DFT results

When VZn2Al (P4/mmm) is calculated with r2SCAN, the elastic tensor component C11 is 197 GPa, the elastic tensor component C12 is 65.0 GPa, the elastic tensor component C13 is 54.6 GPa, the elastic tensor component C33 is 192 GPa, the elastic tensor component C44 is 102 GPa and the elastic tensor component C66 is 99.0 GPa.

When CoNi5 (P4/mmm) (+1% biaxial strain in the (001) plane) is calculated with r2SCAN, the computed E_gap is 0.00 eV.

We ran r2SCAN+rVV10 on C12H24CdN10O10 (P-1) and found that its cadmium 4d occupation number per atom is 10, its Cd 4d-band center vs. VBM (occupied states) is -6.05 eV, its carbon 2p occupation number per atom is 2.5, its C 2p-band center vs. VBM (occupied states) is -5.58 eV, its oxygen 2p occupation number per atom is 4.9 and its O 2p-band center vs. VBM (occupied states) is -3.74 eV.

We ran r2SCAN on a (001)-oriented infinite-layer LaNiO2 surface (top layer half a layer of NiO2, then La) and found that its specific surface energy is 1.18 J/m².

We ran r2SCAN on a neutral Bi vacancy in a sheet of BiSeBr (36-atom cell) (remark: doubtful) and found that its ionisation energy is 6.85 eV.

When Ba6Bi2AsP (P21/c) is calculated with r2SCAN+rVV10, the electron effective mass along the b axis is 0.21 mₑ, the electron effective mass along a direction 4° from [100] is 0.22 mₑ and the electron effective mass m_e* at 4° from the (001) normal is 0.27 mₑ.

We ran r2SCAN on Sr2InRuO6 (P21/c) and found that its net magnetization is 0.00 μB/atom.

We ran r2SCAN+U on Ag2MnF6 (P-3) and found that its 300 K effective density of valence-band states N_V is 8.8e+20 per cm³, its energy separation to the next valence band of the same spin is 0.01 eV and its energy offset to the valence-band maximum of the other spin channel is 0.04 eV.

We ran r2SCAN on RhPt3 (Cmmm) and found that its ρλ along the worst axis is 4.94 ×10⁻¹⁶ Ω m² and its transport spin polarization P_t is -6 %.

We ran r2SCAN on CaCu2Ga2 (I4/mmm) (remark: metallic, and in good metals electrons carry most of the heat) and found that its bulk-to-shear modulus ratio is 2.34, its longitudinal wave speed c_L is 4.59 km/s, its shear wave velocity is 2.39 km/s, its Debye velocity is 2.68 km/s, its θ_Debye is 307 K and its minimum lattice thermal conductivity κ_min is 0.77 W m-1 K-1.

When ScTaSi2O8 (I-4m2) (at 600 K) is calculated with r2SCAN, the cubic anharmonic force as a percentage of the harmonic force at classical thermal displacements is 17, the four-phonon scattering as a percentage of all scattering of heat-carrying phonons is 7 and the percentage contribution of tunneling to thermal conductivity is 9.

When La3SiN (Pnma) is calculated with r2SCAN, the net magnetization is 0.14 μB/atom.

We ran r2SCAN + spin-orbit coupling on MgBeSi2P4 (I-4) and found that its valence-band Δ_SO is 0.056 eV, its hole-band spin splitting is 0.00 meV and its CB spin splitting is 0.00 meV.

We ran r2SCAN+rVV10 on KScIn2Cl6 (R-3) and found that its bulk-to-shear modulus ratio is 2.30, its longitudinal wave speed c_L is 2.93 km/s, its shear wave velocity is 1.54 km/s, its Debye velocity is 1.72 km/s, its θ_Debye is 166 K and its minimum lattice thermal conductivity κ_min is 0.35 W m-1 K-1.

We ran r2SCAN on Co41Ta20Fe15B24 glass (at.%) (remark: a learned potential made the glass) and found that its density is 10.8 g cm⁻³.

We ran self-consistent phonons (a learned potential corrected by r2SCAN, on DFT's structure as the potential relaxed it when warm) on KNbS2 (P21/m) and found that its SCPH phonon free energy at 300 K using a machine-learned potential corrected to r2SCAN is -3.0 meV/atom, its equilibrium volume at 300 K (SCPH, r2SCAN-corrected MLIP) is 20.93 Å^3/atom and its SCPH anharmonicity parameter σ at T = 300 K with an interatomic potential corrected to the r2SCAN level is 0.21. Experiment gives KNbS2 (P63/mmc) a volume of 19.65 Å³/atom (diffraction).